DFT results

We ran PBEsol+DMFT on the (1 0 0) NiTi2Zn5 surface [I4/mmm] (5.7 Å film) and found that its γ_el is 29.712 mJ/(mol K²).

We ran PBEsol+DMFT on Ti3InS6 [R-3] and found that its γ_el is 11.18 mJ/(mol K²).

We ran PBEsol+DMFT on C2Fe2La [I4/mmm] and found that its γ_el is 8.520 mJ/(mol K²).

We ran PBEsol+DMFT on the (1 0 0) FeNb5 surface [Cmmm] (4.5 Å film) and found that its γ_el is 21.402 mJ/(mol K²).

We ran PBEsol+DMFT on the (1 0 1) FeNaP surface [P4/nmm] (16.4 Å film) and found that its γ_el is 8.184 mJ/(mol K²).

When zinc-blende CoN (-1% biaxial strain in the (110) plane) is calculated with PBEsol+DMFT, the γ_el is 5.156 mJ/(mol K²).

When CoPtSn8 [C222] is calculated with PBEsol+DMFT, the γ_el is 9.14 mJ/(mol K²).

We ran PBEsol+DMFT on W2Co [I4/mcm] and found that its γ_el is 7.215 mJ/(mol K²).

When C3Cr5Ga2 [R-3m] is calculated with PBEsol+DMFT, the γ_el is 32.11 mJ/(mol K²).

Measurements on RuO2 (P42/mnm) find a Sommerfeld coefficient of 5.13 mJ/(mol K²) (from 1.1 to 10 K, from the heat capacity, on a single crystal). When RuO2 [P42/mnm] (+2.25% shear strain between [100] and [001]) is calculated with PBEsol+DMFT, the γ_el is 14.070 mJ/(mol K²).

We ran PBEsol+DMFT on CoCuIrTi [F-43m] (on the lattice of TiIrCoAl) and found that its γ_el is 14.040 mJ/(mol K²).

When Co4CuAg [P4/nmm] (2 + 2 superlattice) is calculated with PBEsol+DMFT, the γ_el is 147.12 mJ/(mol K²).

When Ba2MoO4 [I4/mmm] is calculated with PBEsol+DMFT, the γ_el is 15.260 mJ/(mol K²).

When P2Ti2YZr [I4mm] is calculated with PBEsol+DMFT, the γ_el is 14.142 mJ/(mol K²).

When Zr2RuVN4 [P3m1] is calculated with PBEsol+DMFT, the γ_el is 18.840 mJ/(mol K²).

We ran PBEsol+DMFT on Al6Ga2Ru [P-62m] and found that its γ_el is 5.895 mJ/(mol K²).

When AgPd8 [I4/mmm] is calculated with PBEsol+DMFT, the γ_el is 34.182 mJ/(mol K²).

When CoCuRuTi [F-43m] is calculated with PBEsol+DMFT, the γ_el is 29.168 mJ/(mol K²).

We ran PBEsol+DMFT on C3Ru2Ti2 [C2/m] and found that its γ_el is 12.131 mJ/(mol K²).

When AuNiSn [I4/mmm] is calculated with PBEsol+DMFT, the γ_el is 6.198 mJ/(mol K²).

We ran PBEsol+DMFT on Mo2S2Se4Sn [P3m1] and found that its γ_el is 1.206 mJ/(mol K²).

When Ge2Ir3SiTi3 [P-62m] is calculated with PBEsol+DMFT, the γ_el is 23.940 mJ/(mol K²).

When Co6Ta7 mu phase (-1% biaxial strain in the (0001) plane) is calculated with PBEsol+DMFT, the γ_el is 39.44 mJ/(mol K²).

We ran PBEsol+DMFT on Ru2WZn [Fm-3m] (at 5 GPa) and found that its γ_el is 1.388 mJ/(mol K²).